crystal & space group & case & expt. & method & remark & result \\
\hline
Hf4N2O5 & I4cm & - & - & HISS & - & lowest optical phonon at the zone centre (negative if imaginary) 107.0 cm⁻¹ \\
KBBr4 & Pmn2_1 & - & - & r2SCAN+rVV10 & - & volume 30.4 Å³ per atom \\
germanium & - & S_Ge–Al_Ge pair & - & r2SCAN & - & lowest energy found relative to the nearest pair (charge +1, 4.01 Å apart) 0.70 eV; lowest energy found relative to the nearest pair (charge +1, 4.71 Å apart) 0.78 eV; lowest energy found relative to the nearest pair (charge +1, 5.68 Å apart) 0.82 eV \\
HfAg2Zn3 & P6/mmm & - & - & r2SCAN & - & formation energy -0.01 eV per atom \\
cadmium metaborate & I4/m & -3.6% axial strain in the [001] direction & - & r2SCAN & - & mean electron effective mass 0.59 electron masses \\
monoclinic sodium nickel dioxide & - & - & bulk modulus 119.6 GPa (monoclinic Jahn-Teller distorted layered, 290 K, high-pressure neutron powder diffraction) & HSE06+D3, Reuss's bound, as under hydrostatic pressure & - & bulk modulus 138 GPa \\
C10H8ClN & Pca2_1 & - & - & r2SCAN+rVV10 & - & electron density of states mass 6.6 m_e; effective density of conduction states at 300 K 4.2e+20 per cm³; distance to the next conduction band 0.00 eV; hole mass 6.6 m_e; hole density of states mass 10 m_e; effective density of valence states at 300 K 8.2e+20 per cm³ \\
V2FeNi & P4/mmm & - & - & r2SCAN & - & Curie temperature 938 K; mean field temperature 1280 K; magnon bandwidth 470 meV \\
C12H10Br2N2Zn & P-1 & - & - & r2SCAN+rVV10 & - & energy above hull 202 meV/atom; cohesive energy 4.93 eV/atom; density 2.14 g/cm³ \\
LaAgZn2Al & Imm2 & - & - & r2SCAN & - & electrons per atom (filled shells, La 5d) 2.5; band centre from the Fermi level (filled shells, La 5d) -1.83 eV; electrons per atom (filled shells, La 4f) 0.1; band centre from the Fermi level (filled shells, La 4f) -1.49 eV; electrons per atom (filled shells, Ag 4d) 9.8; band centre from the Fermi level (filled shells, Ag 4d) -5.23 eV \\
Mg2AlCr3S8 & R-3m & at a temperature of 300 K & - & r2SCAN & - & lattice thermal conductivity 18 W/(m K); isotopically pure lattice thermal conductivity 18 W/(m K); lattice thermal conductivity in 100 nm grains 8.2 W/(m K); lattice thermal diffusivity 9.5 mm²/s; isochoric heat capacity 1.91 MJ/(m³ K); heat capacity weighted anharmonic linewidth percent of frequency 0.57 \\
K2(OH)Br & P2_1/m & point defect Br_O, growth conditions most conducive to defect formation & - & r2SCAN with HSE06 band edges & - & formation energy with Fermi level at valence band top (charge 0) 3.88 eV; formation energy with Fermi level at valence band top (charge -1) 7.62 eV \\
Au4InGa2 & R-3m & - & - & r2SCAN & - & mean Bader basin volume (Au) 23.7 Å³; mean Bader basin volume (In) 17.6 Å³; mean Bader basin volume (Ga) 15.4 Å³ \\
1T-hafnium(IV) sulfide & P-3m1 & conduction electrons & - & r2SCAN + SOC & The undoped crystal's own electrons and holes change the coefficient by 10 μV/K or more up to 10¹⁸ per cm³ at 900 K, and the second set's often at heavier doping and lower temperature too. Those values hang on the gap, and on giving electrons and holes the same relaxation time. r2SCAN usually makes a gap too narrow. HSE06 gives these bands a gap of 1.84 eV & Seebeck coefficient at 900 K (doping 1e+18 per cm³) -749 μV/K; Seebeck coefficient at 900 K (doping 1e+19 per cm³) -562 μV/K; Seebeck coefficient at 900 K (doping 1e+20 per cm³) -365 μV/K; Seebeck coefficient at 900 K (doping 1e+21 per cm³) -177 μV/K \\
HfTiNi3W & R3m & - & - & HSE06 & - & volume 14.1 Å³ per atom \\
rhombohedral arsenic(III) telluride & - & free holes & - & r2SCAN + SOC & The undoped crystal's own electrons and holes change the coefficient by 10 μV/K or more up to 10¹⁸ per cm³ at 300 K, up to 10¹⁹ at 600 K and up to 10²⁰ at 900 K, and the second set's often at heavier doping and lower temperature too. Those values, of which some even have their sign reversed, hang on the gap, and on giving electrons and holes the same relaxation time. r2SCAN usually makes a gap too narrow. HSE06 gives these bands a gap of 0.38 eV & Seebeck coefficient at 300 K (doping 1e+18 per cm³) 414 μV/K; Seebeck coefficient at 300 K (doping 1e+19 per cm³) 257 μV/K; Seebeck coefficient at 300 K (doping 1e+20 per cm³) 108 μV/K; Seebeck coefficient at 300 K (doping 1e+21 per cm³) 48 μV/K \\
Sr4Y2Fe6O15 & Fmm2 & - & - & r2SCAN+U shifted to the HSE06 gap & - & refractive index at 589 nm (along a) 2.32; refractive index at 589 nm (along b) 2.24; refractive index at 589 nm (along c) 2.17 \\
GaNbO4 & C2/m & electrons & - & r2SCAN + SOC & - & Seebeck coefficient at 900 K (doping 1e+18 per cm³) -786 μV/K; Seebeck coefficient at 900 K (doping 1e+19 per cm³) -588 μV/K; Seebeck coefficient at 900 K (doping 1e+20 per cm³) -390 μV/K; Seebeck coefficient at 900 K (doping 1e+21 per cm³) -197 μV/K \\
CuMoO4-III & P-1 & - & - & HSE06 & - & calculated least direct gap 3.26 eV \\
CaLa3Al2 & Pmc21 & - & - & r2SCAN & - & mean Bader basin volume (Ca) 17.1 Å³; mean Bader basin volume (La) 28.7 Å³; mean Bader basin volume (Al) 40.1 Å³ \\
InMgF3 & Pm-3m & - & - & LDA & - & lowest optical phonon at the zone centre (negative if imaginary) 62.08 cm⁻¹ \\
CaAu2GeSe4 & I222 & free holes & - & r2SCAN + SOC & The undoped crystal's own electrons and holes change the coefficient by 10 μV/K or more up to 10¹⁸ per cm³ at 900 K, and the second set's often at heavier doping and lower temperature too. Those values hang on the gap, and on giving electrons and holes the same relaxation time. r2SCAN usually makes a gap too narrow. HSE06 gives these bands a gap of 1.52 eV & Seebeck coefficient at 300 K (doping 1e+18 per cm³) 456 μV/K; Seebeck coefficient at 300 K (doping 1e+19 per cm³) 261 μV/K; Seebeck coefficient at 300 K (doping 1e+20 per cm³) 94 μV/K; Seebeck coefficient at 300 K (doping 1e+21 per cm³) 20 μV/K \\
Rb2Hg(CN)4 & Fd-3m & - & - & r2SCAN+rVV10 & - & elastic constant (C11) 22.1 GPa; elastic constant (C12) 14.9 GPa; elastic constant (C44) 1.6 GPa \\
TiCuAl4 & I4/mmm & - & - & MS2 & - & density of states within about 0.4 eV of the Fermi level 0.727 states/eV per atom \\
Ba3P14 & P21/c & at 300 K & - & r2SCAN & - & lattice thermal conductivity within one 100 nm grain (a) 0.70 W/(m K); lattice thermal conductivity within one 100 nm grain (b) 0.53 W/(m K); lattice thermal conductivity within one 100 nm grain (c) 0.58 W/(m K) \\
CoCuTi2 & Imm2 & - & - & r2SCAN & - & transverse speed of sound in a polycrystal 2.169 km/s; elastic Debye temperature 306.7 K \\
η-trimanganese dinitride & - & - & ordered moment 3.4 μB (for Mn, 11 K, neutron powder diffraction) & r2SCAN & - & largest atomic moment 3.39 μB; magnetisation 0.00 T; size of the spin polarisation at Fermi level 0.00 %; lead of parallel spins over the best other order -263 meV per magnetic atom \\
Mg2GeS4 & Fd-3m & - & - & TASK & - & hole mass (harmonic mean over directions) 0.526 m_e \\
Sr2CuGaO3S & P4/nmm & La on Sr's site, site 2c at 0.25 0.25 0.18, in the growth that favours it most & - & r2SCAN with HSE06 band edges & - & formation energy with Fermi level at valence band top (charge +1) -0.15 eV; formation energy with Fermi level at valence band top (charge 0) 1.90 eV \\
ScRhZn3Cd & R3m & - & - & PBEsol+DMFT & - & largest lasting moment of a d shell in the paramagnet 0.000 μB; largest instantaneous moment of a d shell 1.108 μB \\
Pt4Cu3Ge & I4/mmm & - & - & r2SCAN & - & shear modulus 62.7 GPa; Young's modulus 171 GPa; Poisson ratio 0.37; density 15.8 g/cm³; hydrostatic bulk modulus 213 GPa; universal anisotropy index 1.0 \\
Ge5C & P2_1 & +1.5% axial strain in the [010] direction & - & PET-MAD-S 1.6 (machine-learned potential) & - & lowest optical phonon at the zone centre (negative if imaginary) 55.49 cm⁻¹ \\